Simulation summary

formula & symmetry & system & functional & remark & result & lab value \\
\hline
SrPt$_4$B & P6/mmm, #191 & - & r²SCAN & - & volume per atom 16.7 Å^3/atom & - \\
HfSnTe₄ & I4̄ & - & HISS+SOC & - & calculated band gap E$_g$ 0.96 eV & - \\
Mn2Fe(CN)6 & P-31m & - & r²SCAN & - & shear modulus of elasticity 31.2 GPa; E-modulus 81.8 GPa; Poisson ratio 0.31; calculated density 2.68 g/cm^3; bulk modulus (K) 69.9 GPa; universal anisotropy 1.4 & - \\
(100) tetragonal perovskite barium titanate surface & - & a half-occupied layer of TiO$_2$ termination above BaO & r²SCAN & - & surface energy σ 1.21 J m-2 & - \\
Mn$_3$Pt$_2$ & P4/mmm, #123 & - & r²SCAN & not the ground state; doubtful & G$_{Hill}$ 66.77 GPa; Young's modulus (Voigt–Reuss–Hill average) 173.9 GPa; single-crystal elastic constant C11 239.3 GPa; single-crystal elastic constant C12 88.94 GPa; single-crystal elastic constant C13 129.4 GPa; single-crystal elastic constant C33 160.1 GPa & - \\
IrSe$_2$ (iridium diselenide) & P$\bar{1}$, #2 & - & r2SCAN+rVV10 & - & mean Bader basin volume V$_{Bader}$ of Ir 16.6 Å^3; mean Bader basin volume V$_{Bader}$ of Se 23.8 Å^3 & - \\
Ca$_4$RuO$_6$ & R$\bar{3}$c, #167 & - & r²SCAN & - & maximum local magnetic moment 1.14 μB; spontaneous magnetization 0.00 T; magnetic energy difference ΔE = E$_{other}$ − E$_{FM}$ (lowest-energy other order) -13 meV per magnetic atom & - \\
AgXeF$_9$ & I4/m, #87 & - & r2SCAN+rVV10 & - & energy above the ground-state hull 0.0 meV atom⁻¹; cohesive energy 1.95 eV atom⁻¹; calculated density 4.48 g/cm^3; formation energy per atom including spin-orbit coupling -0.938 eV atom⁻¹ & - \\
Ca$_2$BN$_2$H & Pnma, #62 & - & r²SCAN & - & volume per atom 13.9 Å^3/atom & volume 14.04 Å³/atom (diffraction) \\
(11$\bar{2}$0) Cu$_2$SnP$_2$ surface & P$\bar{3}$m1, #164 & thickness t = 3.8 Å & HSE & doubtful: it includes the strain energy of another functional's geometry & surface energy σ 0.58 J m-2 & - \\
P4/mbm V3B2(100) on P42/mnm ZnF2(101) & - & - & r2SCAN+rVV10 & this method failed a lab check: work of separation & work of separation per unit area 2.25 J m-2 & - \\
Ru$_2$RhAl$_3$ & P4/mmm, #123 & - & r²SCAN & - & shear modulus of elasticity 120 GPa; E-modulus 305 GPa; Poisson ratio 0.27; calculated density 8.07 g/cm^3; bulk modulus (K) 220 GPa; universal anisotropy 0.05 & - \\
InRhO$_3$ perovskite & - & - & HSE & - & calculated band gap E$_g$ 2.19 eV & - \\
MoPt$_3$Zn$_2$ & P4/mmm, #123 & - & r²SCAN & - & ΔH$_f$ -0.51 eV atom⁻¹ & - \\
Ba3Sr & P2/m & - & r²SCAN & - & number of electrons in occupied 5p states per Ba atom 6.0; Ba 5p-band center vs. E$_F$ (occupied states) -14.68 eV & - \\
LiFeAlF$_6$ & P4$_2$nm, #102 & - & HSE & - & calculated band gap E$_g$ 4.41 eV & - \\
AgCu2PSe4 & I-42m & - & HSE & - & volume per atom 22.1 Å^3/atom & - \\
CsVI$_3$ & P6$_3$/mmc, #194 & T = 300 K & r2SCAN+U+rVV10 & - & lattice component of thermal conductivity (κ$_l$) 0.57 W m-1 K-1; isotope-pure lattice thermal conductivity (LTC) 0.57 W m-1 K-1; lattice thermal conductivity at a grain size of 100 nm 0.52 W m-1 K-1; phononic thermal diffusivity 0.54 mm²/s; isochoric heat capacity per unit volume 1.05 MJ/(m³ K); anharmonic phonon linewidth as a percentage of phonon frequency (weighted by heat capacity) 4.5 & - \\
La$_2$Pt$_4$Ga$_3$Bi & P$\bar{4}$m2, #115 & - & r²SCAN & - & unscreened Drude plasma energy 4.34 eV; lowest of the three principal unscreened plasma energies 2.19 eV; ħω of the lowest plasmon 12.75 eV; quasi-static Q$_{LSPR}$ (−ε$_1$/ε$_2$) at 633 nm 0.58; total solar absorptance of an opaque surface 39 %; VLT (10 nm film) 35 % & - \\
Ba9Nb2O(CN2)N8 & P-1 & - & r²SCAN & - & B$_0$ 60 GPa & - \\
Li$_2$CdSiSe$_4$ & I$\bar{4}$2m, #121 & - & r²SCAN & - & ΔH$_f$ -0.96 eV atom⁻¹ & - \\
MgRhCuGa & Pmmm, #47 & - & r²SCAN & - & number of electrons in occupied 4p states per Ga atom 2.7; Ga 4p-band center vs. E$_F$ (occupied states) -3.86 eV & - \\
Mg$_2$HgTe$_3$ & Cc, #9 & T = 300 K & r2SCAN+rVV10 & - & phonon frequency at 50% of cumulative κ$_{lat}$ (grain size 100 nm) 30 cm^-1; phonon frequency at 90% of cumulative κ$_{lat}$ (grain size 100 nm) 79 cm^-1 & - \\
MgFe6P4 & P-6m2 & - & GGA-PBEsol & - & lattice constant a 6.505 angstrom; lattice constant c 3.319 angstrom & - \\
CuIn2PSe2 & I-4m2 & - & r2SCAN+SOC & The undoped crystal's own electrons and holes change the coefficient by 10 μV/K or more up to 10¹⁸ per cm³ at 300 K, up to 10¹⁹ at 600 K and up to 10²⁰ at 900 K, and the second set's often at heavier doping and lower temperature too. Those values, of which some even have their sign reversed, hang on the gap, and on giving electrons and holes the same relaxation time. r2SCAN usually makes a gap too narrow & ratio of a-axis electrical conductivity to relaxation time at 300 K without doping 0.12 ×10¹⁸ per Ω m s; ratio of a-axis electrical conductivity to relaxation time at 600 K without doping 0.84 ×10¹⁸ per Ω m s; ratio of a-axis electrical conductivity to relaxation time at 900 K without doping 2.1 ×10¹⁸ per Ω m s; intrinsic c-axis conductivity per unit relaxation time (σ$_c$/τ) at T = 600 K 0.87 ×10¹⁸ per Ω m s; intrinsic c-axis conductivity per unit relaxation time (σ$_c$/τ) at T = 900 K 2.1 ×10¹⁸ per Ω m s & - \\
(10$\bar{1}$0) ScPd$_6$Sn$_2$ surface & P$\bar{6}$2m, #189 & thickness t = 12.9 Å & HSE & doubtful: it includes the strain energy of another functional's geometry & surface energy σ 1.23 J m-2 & - \\
Ti$_4$NiPd & P4/mmm, #123 & - & HSE & - & ΔH$_f$ -0.39 eV atom⁻¹ & - \\
Lu$_2$Ru & I4/mcm, #140 & - & r²SCAN & - & shear modulus of elasticity 35 GPa; E-modulus 92 GPa & - \\
Cu$_2$CdSnTe$_3$S & Cm, #8 & In$_{Cd}$, growth conditions giving the lowest defect formation energy & r2SCAN+rVV10 with HSE06 band edges & - & defect formation energy at the valence band maximum (q = +1) -0.01 eV; defect formation energy at the valence band maximum (q = 0) 0.70 eV; defect formation energy at the valence band maximum (q = -1) 2.08 eV & - \\
ordered AgGa$_{0.5}$Al$_{0.5}$ & Pmm2, #25 & - & r²SCAN & - & shear modulus of elasticity 35.3 GPa; E-modulus 94.2 GPa; Poisson ratio 0.33; calculated density 7.82 g/cm^3; bulk modulus (K) 94.2 GPa; universal anisotropy 0.27 & - \\
monoclinic Ba$_2$BiTaO$_6$ & - & Pb$_{Bi}$, growth conditions giving the lowest defect formation energy & r2SCAN with HSE06 band edges & The perfect crystal gains by a distortion that a defect or a carrier set off in another calculation, so it is probably unstable at 0 K, and these numbers are for the undistorted form & defect formation energy at the valence band maximum (q = -1) 1.36 eV & - \\
alpha-Bi2O3 & P21/c & - & HSE06+D3 & - & ΔH$_f$ -1.18 eV atom⁻¹ & formation enthalpy -574 kJ/mol (monoclinic, 298 K) \\